DFT results

With r²SCAN+rVV10, we obtain for tetragonal YC2 in I4/mmm a heat of formation of -0.4 eV atom⁻¹. Experiment gives it a formation enthalpy of -98.01 kJ/mol (High-temperature mass spectrometry of De Maria et al.). Calculations on In2Te3 in P21 with r²SCAN+rVV10 yield a heat of formation of -0.3 eV atom⁻¹. In experiments on In2Te3 (cubic, F-43m), the formation enthalpy is -191 kJ/mol, or -0.396 eV/atom. Calculations on TlCu3S2 in P-42m with HSE yield a heat of formation of -0.3 eV atom⁻¹. In experiments on TlCu3S2 (C2/m), the formation enthalpy is -145.8 kJ/mol (298 K, EMF). Calculations on Li2FeCrO4 in P2/m with r²SCAN+U yield a heat of formation of -2.2 eV atom⁻¹.